| formula | cell volume, lab-measured |
|---|---|
| AlBW (Cmcm, 12 atoms per cell, single crystal, 293 K, single-crystal diffraction) | 138.1 Å³, or 11.51 Å³ per atom |
| C6H6CdCl2O7 (C2/c, Z = 4, 293 K, diffraction) | 1009 Å³, or 11.47 Å³ per atom |
| N (simple cubic, Pa-3, 8 atoms per cell, 21 K) | 182.3 Å³, or 22.79 Å³ per atom |
| Hf5Sb3Cu (Hf5Sn3Cu type, P63/mcm, 18 atoms per cell) | 356.1 Å³, or 19.79 Å³ per atom |
| Eu(CoAs)2 (I4/mmm, 10 atoms per cell, single crystal, 295 K, single-crystal XRD) | 172.8 Å³, or 17.28 Å³ per atom |
| Ba2FeReO6 (cubic double perovskite, Fm-3m, Z = 4, X-ray powder diffraction) | 522.4 Å³, or 13.06 Å³ per atom |
| Zr2Rh (CuAl2-type, I4/mcm, Z = 4) | 236.3 Å³, or 19.69 Å³ per atom |
| Ti2Rh (MoSi2 type, I4/mmm, Z = 2) | 93.62 Å³, or 15.60 Å³ per atom |
| KBH4 (P42/nmc, Z = 2, 10 K, X-ray powder diffraction) | 145.8 Å³, or 12.15 Å³ per atom |
| C2H6AlCl3Se (Pbcm, 52 atoms per cell, single crystal, 100 K, single-crystal X-ray diffraction) | 819.5 Å³, or 15.76 Å³ per atom |
| FeWCl5 (C2/c, 56 atoms per cell, 298 K, diffraction) | 1244 Å³, or 22.21 Å³ per atom |
| MnGa4 (cubic PtHg4 type, Im-3m, 10 atoms per cell, 300 K, powder X-ray diffraction) | 175.3 Å³, or 17.53 Å³ per atom |